Simulation summary

PdBr2 (space group R-3m) by r2SCAN+rVV10 → lead of parallel spins with both orders on one structure -31.9 meV per magnetic atom, change of the lead of parallel spins for each 1% more volume 3.05 meV per magnetic atom, excess volume of parallel spins over the opposed order 2.15 %, size of the moments with parallel spins over that in the opposed order 1.03, share of the antiparallel order's lead that 1% more volume takes away 9.6 %, lead of the antiparallel order, with both orders on one structure 32 meV per magnetic atom
Cu3Ga3Te2I8 (space group C222) by HSE06+D3 → calculated least direct gap 2.33 eV, density 5.45 g/cm³, energy above competing phases 6 meV/atom
Mo3B (space group P422) by r2SCAN meta-GGA → shear modulus 128 GPa, Young's modulus 333 GPa
K3W2Cl9 (space group R3) by r2SCAN meta-GGA → density 3.64 g/cm³, energy above competing phases 29 meV/atom, cohesive energy 3.70 eV/atom
RbLuO₄ (space group I4̄2d, No. 122) by r2SCAN meta-GGA → density 5.75 g/cm³, energy above competing phases 122 meV/atom, cohesive energy 4.70 eV/atom
CuNH2 (space group P21/m) by r2SCAN+rVV10 → net moment 0.00 μB per atom
Mn₂PbSrO₆ (space group Imma, No. 74) by r2SCAN+U → net moment 0.57 μB per atom
GeH2Cl(NHMe), 250 °C by B3LYP-D3(BJ) saddle energies with OrbMol vibrations in transition-state theory and a hole-coating simulation → log10 of the exposure that coats the hole, in Pa·s 2.14, log10 of the slower surface's coated share -1.55
MnO₂ (space group P3̄, No. 147) by r2SCAN+U → shear modulus 98.4 GPa, Young's modulus 240 GPa
In2SeS (space group R3m), sheet, 4 layers by SevenNet-l3i5+D3(BJ) (machine-learned potential) → cleavage energy 0.27 J/m²
rutile CoF₂ by HSE06 hybrid DFT → volume 11.8 Å³ per atom [expt.: volume = 11.69 Å³/atom (diffraction)]
PBr₂Cl₁₁ (space group C2, No. 5) by r2SCAN+D4 → density 2.20 g/cm³, energy above competing phases 5 meV/atom
GeSi₃ (space group P3m1, No. 156), -1.6% biaxial strain parallel to (0001) by GGA-PBEsol → lowest optical phonon at the zone centre (negative if imaginary) 78.99 cm⁻¹, mean lattice thermal conductivity at 300 K 55.96 W/(m K), lattice thermal conductivity across the c axis at 300 K 63.85 W/(m K), mean lattice thermal conductivity at 300 K with a single isotope of each element 63.07 W/(m K) [expt.: Si0.75Ge0.25 (alloy, amorphous): thermal conductivity = 0.76 W/(m K) (film, differential 3-omega), thermal conductivity = 0.76 W/(m K) (298 K, sputtered film, out-of-plane)]
3R-CaSi₂ (space group R3̄m, No. 166) by GGA-PBEsol → lattice constant a 3.810 Å, lattice constant c 15.67 Å, density 2.435 g/cm³, mean distance to the nearest neighbour 2.622 Å, shortest distance from Si to its first shell of neighbours 2.404 Å, longest distance from Si to its first shell of neighbours 2.404 Å [expt.: a = 3.825, c = 15.882 Å (3-layer polytype, powder X-ray diffraction); CaSi2 (C12, R-3m): density = 2.5 g/cm³]
FeNa₃O₄ (space group C2/c, No. 15), double counting: following, kelvin: 600 by PBEsol+DMFT at 600 K → magnetic ions' share of the states at the poorer edge of the gap by DMFT, taken as 0 if there is no gap or a wide band sets it 31 %
Al2O3 (space group Cmc21) by HSE06 hybrid DFT → volume 13.2 Å³ per atom [expt.: Al2O3 (R-3c): volume = 8.47 Å³/atom (300 K, diffraction)]
SbOF (space group P4̄2₁m, No. 113) by GGA-PBE → energy of formation -1.69 eV per atom
K₄Cl₃Br (space group R3̄m, No. 166) by GGA-PBEsol → lowest optical phonon at the zone centre (negative if imaginary) 51.02 cm⁻¹, mean electronic relative permittivity 2.448
As₂S₃, neutral V(As) center (site 3 of 4) in a sheet, 20-atom host supercell by GGA-PBE (remark: doubtful) → work function 4.76 eV
TcMnO₃ (space group R3c, No. 161) by HSE06 hybrid DFT → energy of formation -1.72 eV per atom
Gd5Pd2Bi (space group I4/mcm) by r2SCAN meta-GGA → energy of formation -0.71 eV per atom
rutile-type SiO₂, ε_[110] = +1%, uniaxial by non-SCC DFTB (tight binding) → volume 7.5 Å³ per atom [expt.: unstrained SiO2 (P42/mnm): volume = 7.77 Å³/atom (diffraction)]
SnHg₃F₆ (space group P1̄, No. 2) by r2SCAN+rVV10 with independent particles and HSE06's gap, at 589 nm → birefringence at 589 nm, if that lies below the direct gap 1.069, refractive index at 589 nm, if that lies below the direct gap 2.32
β-Ga₂O₃ (space group C2/m, No. 12) by r2SCAN+rVV10 → density 5.98 g/cm³, cohesive energy 5.07 eV/atom [expt.: density = 5.95 g/cm³ (β), cohesive energy = 4.94 eV per atom (heats of formation)]
RuTa₂B₂ (space group P4/mbm, No. 127) by r2SCAN meta-GGA → net moment 0.00 μB per atom
Y(OH)F₂·H₂O (space group Pnma, No. 62) by DD-r2SCANH with spin-orbit coupling → excess of the least direct gap over the band gap by DD-r2SCANH 0.00 eV
ZnTlLiSe₂ (space group P3m1, No. 156) by r2SCAN meta-GGA → density 6.01 g/cm³, energy above competing phases 28 meV/atom, cohesive energy 2.91 eV/atom
In₂SbCl (space group Pmn2₁, No. 31), ε_[010] = +2%, uniaxial by GGA-PBE → calculated band gap 0.26 eV
P2Se2S (space group C2) by r2SCAN+rVV10 → net moment 0.00 μB per atom
half-Heusler NiTiSi by DFT-LDA → calculated band gap 0.81 eV
Fe2IrSi (space group F-43m), double counting: fixed, kelvin: 600 by PBEsol+DMFT at 600 K with a fixed double counting → magnetic ions' share of the states at the poorer edge of the gap by DMFT, taken as 0 if there is no gap or a wide band sets it 0.0 %
Hg₂MgS₃ (space group I4̄m2, No. 119) by PET-OMAD-S (machine-learned potential) → elastic constant C44 23.75 GPa, Poisson's ratio (Hill average) 0.376, longitudinal speed of sound in a polycrystal 3.621 km/s, transverse speed of sound in a polycrystal 1.616 km/s, elastic Debye temperature 187.4 K